Calculated properties

compound & space group & case & theory & remark & result & observed \\
\hline
Pnma NiSi(001) on Pnma MoO3(100) & - & - & r2SCAN+rVV10 with HSE06 band edges & this method failed a lab check: a barrier's change between two metals on one substrate & E$_c$ − E$_F$ at the interface 0.27 eV; E$_F$ − E$_v$ at the interface 2.93 eV & - \\
Na2MgHf2S6 & C2/m & - & r2SCAN & - & distance between the nearest hafnium and sulfur atoms 2.55 Å; distance between the nearest magnesium and sulfur atoms 2.59 Å; distance between the nearest sodium and sulfur atoms 2.85 Å & - \\
CdGeP$_2$ chalcopyrite & - & P vacancy (VP) & r2SCAN with HSE06 band edges & - & donor level (+1/0) above E$_v$ 0.49 eV; donor level (+1/0) below E$_c$ 1.18 eV; acceptor level (0/−1) above E$_v$ 0.71 eV; acceptor level (0/−1) below E$_c$ 0.96 eV & - \\
AgAuZn2 & P4/mmm & - & r2SCAN & - & density of states at the Fermi level with spin-orbit coupling 0.24 per eV per atom & - \\
SrZrTi$_2$O$_7$ & #5 & - & PBEsol & doubtful & orientationally averaged effective hole mass (harmonic average) 3.031 mₑ & - \\
Y3AgAl8 & R3m & - & r2SCAN & - & DOS(E$_F$) 0.50 per eV per atom & - \\
Li$_3$Sb & #194 & - & Boltzmann equation in r2SCAN+rVV10 & relaxed again to a volume 11% larger than its try's & proportion of κ$_L$ due to wave-like phonon tunnelling at 300 K (Boltzmann equation, r2SCAN) 6.70 %; max-to-min anisotropy ratio of the phonon thermal conductivity at 300 K from r²SCAN BTE calculations 1.10; lattice contribution to the thermal conductivity along the least conducting axis at 300 K, calculated by solving the BTE with the r²SCAN functional 2.84 W m-1 K-1; mean phonon Γ/ω at 300 K (r2SCAN BTE) 6.86 %; mean κ$_{lat}$ at T = 300 K obtained by solving the phonon Boltzmann equation with r2SCAN force constants 3.04 W m-1 K-1 & Li3Sb (Fm-3m): thermal conductivity = 2 W/(m K) (polycrystal, 98% dense, 300 K, less the electrons' part, laser flash with Dulong-Petit heat capacity) \\
CuCd$_2$GaS$_4$ & #31 & - & PET-OMat-S (machine-learned potential) & - & Voigt–Reuss–Hill shear modulus 23.08 GPa; E$_{Hill}$ 61.54 GPa; ν (Hill average) 0.333; polycrystalline longitudinal sound velocity 4.524 km/s; polycrystalline transverse sound velocity 2.263 km/s; Debye temperature from elastic constants 268.1 K & - \\
Nb2TiC3 & C2/m & (010) surface, 4.7 Å film & r2SCAN & - & work function 3.90 eV & - \\
InSb & #156 & Re atom occupying an In lattice site (ReIn), on 1 of 18 sublattice sites & r2SCAN & - & substitution energy 3.60 eV & - \\
PbSiP$_2$ & #156 & - & LDA & doubtful: the gap is so narrow that the bands may be crossed or inverted & theoretical minimum vertical band gap 0.675 eV & - \\
Li$_2$HgBr$_2$I$_2$ & #1 & - & r2SCAN & - & average volume per atom 33.3 Å3/atom & - \\
Ta$_3$VMn$_4$ & #123 & - & r2SCAN & - & Drude plasma energy ħΩ_p 4.06 eV; RMS Fermi velocity 4.81 ×10⁵ m/s; figure of merit ρ$_{0λ}$ 15.3 ×10⁻¹⁶ Ω m²; smallest intraband plasma frequency 2.79 eV; Drude plasma energy (maximum over directions) 4.57 eV; best-axis ρλ 12.1 ×10⁻¹⁶ Ω m² & - \\
Ba$_3$Ga$_2$ & #15 & - & PBEsol & - & lowest optical phonon frequency at Γ (imaginary shown as negative) 42.68 cm⁻¹ & - \\
SrCaIrZn & R3m & - & r2SCAN+rVV10 & - & ρλ product along the least favorable axis 16.3 ×10⁻¹⁶ Ω m² & - \\
Ti$_2$AgAl$_3$ & #65 & - & r2SCAN & - & mean density of states in a window of roughly ±0.2 eV centred on E$_F$ 0.479 states/eV per atom; orientationally averaged unscreened plasma frequency 3.690 eV; direction-averaged resistivity scaling figure of merit (ρ$_{0λ}$) 17.81 10⁻¹⁶ Ω m² & - \\
W on GaN(0001) & - & - & r2SCAN & - & specific interface energy γ$_i$ 2.08 J m⁻² & - \\
BeMg$_3$Se$_4$ & #121 & - & LAK & - & orientationally averaged effective hole mass (harmonic average) 0.565 mₑ & - \\
RbZnBe3F9 & P-6c2 & interstitial Be, in the growth that favours it most & r2SCAN with HSE06 band edges & further charges may be stable & charge-state +2 formation energy (E$_F$ at the VB maximum) -7.13 eV; charge-state +1 formation energy (E$_F$ at the VB maximum) -1.48 eV; charge-state 0 formation energy (E$_F$ at the VB maximum) 7.13 eV & - \\
CdInSbS & #160 & temperature: 600 K & r2SCAN+rVV10 & - & κ$_{lat}$ (a axis) 2.9 W m-1 K-1; lattice thermal conductivity along the b axis 2.9 W m-1 K-1; c-axis lattice thermal conductivity 2.5 W m-1 K-1 & - \\
Ba$_2$SrCd$_2$ & #164 & constrained to the Ba$_2$SrIn$_2$ lattice & r2SCAN & - & mean density of states in a window of roughly ±0.2 eV centred on E$_F$ 1.137 states/eV per atom; orientationally averaged unscreened plasma frequency 2.694 eV; in-plane Drude plasma frequency 2.429 eV; intraband plasma energy for polarisation parallel to the c axis 3.157 eV; direction-averaged resistivity scaling figure of merit (ρ$_{0λ}$) 23.50 10⁻¹⁶ Ω m²; ρ$_{0λ}$ within the basal plane 27.10 10⁻¹⁶ Ω m² & - \\
SrLa$_5$Zn$_4$ & #123 & - & r2SCAN & - & logarithmic volume derivative of the magnetic moment 0.61; incompressibility K 33.1 GPa & - \\
Ba$_5$Pt$_2$Sn & #140 & - & r2SCAN & - & d$_{NN}$(Pt–Pt) 2.91 Å; distance between the nearest barium and platinum atoms 3.32 Å; distance between the nearest barium and tin atoms 3.68 Å & - \\
rankinite (Ca$_3$Si$_2$O$_7$) & - & (010) surface plane, Ca-terminated, with Ca, Ca and 3 O beneath, from the bulk band edges & r2SCAN & - & valence band maximum below the vacuum level 5.36 eV & - \\
Zr6GeAs3P2 & C2/m & - & r2SCAN & - & Ge-site V$_{zz}$ 1.34 ×10²¹ V/m²; electric field gradient asymmetry η at the germanium nucleus 0.61; unsigned quadrupole coupling constant (QCC) of Ge 6.35 MHz; highest Ge NQR frequency 1.03 MHz; P-site V$_{zz}$ 0.13 ×10²¹ V/m²; electric field gradient asymmetry η at the phosphorus nucleus 0.39 & - \\
covellite CuS & P63/mmc & holes & r2SCAN + spin-orbit coupling & The undoped crystal's own electrons and holes change the coefficient by 10 μV/K or more up to 10²¹ per cm³ at 300 K, up to 10²¹ at 600 K and up to 10²¹ at 900 K, and the second set's often at heavier doping and lower temperature too. Those values hang on the overlap, and on giving electrons and holes the same relaxation time. r2SCAN can close a real gap. HSE06 gives these bands no gap & maximum power factor per unit relaxation time (PF/τ) at 300 K 1.5 ×10¹⁰ W/(m K² s); maximum power factor per unit relaxation time (PF/τ) at 600 K 6.1 ×10¹⁰ W/(m K² s); maximum power factor per unit relaxation time (PF/τ) at 900 K 14 ×10¹⁰ W/(m K² s) & - \\
TiCl$_2$F & #71 & - & r2SCAN+U+rVV10 & - & average volume per atom 20.3 Å3/atom & - \\
BaCu2SnSe3S & P1 & - & HSE06 & - & theoretical energy gap 1.75 eV & BaCu2SnSe3S (P31): band gap = 1.55 eV \\
amorphous Si$_{0.67}$La$_{0.19}$Ti$_{0.14}$O$_{1.91}$ & - & - & r2SCAN & a learned potential made the glass & static dielectric constant 8.43 & - \\
LaPdPt$_3$B & #191 & - & r2SCAN & - & DOS(E$_F$) 0.32 per eV per atom & - \\
Al$_7$BN$_8$ & #8 & Sb atom occupying an Al lattice site (SbAl), crystallographic site 4b, atomic coordinates (0.34, 0.24, 0.17) & HSE06 & - & double donor level (+2/+1) above E$_v$ 2.73 eV; double donor level (+2/+1) below E$_c$ 2.32 eV; donor level (+1/0) above E$_v$ 2.80 eV; donor level (+1/0) below E$_c$ 2.26 eV; transition level (0/−2) above E$_v$ 4.44 eV; transition level (0/−2) below E$_c$ 0.62 eV & - \\
Mg3SbN & Pm-3m & carriers: holes & a thermal average over PBEsol's bands (fitted to HSE06's, with spin-orbit coupling) & - & valence-band conductivity effective mass based on HSE06 bands 0.349 mₑ & - \\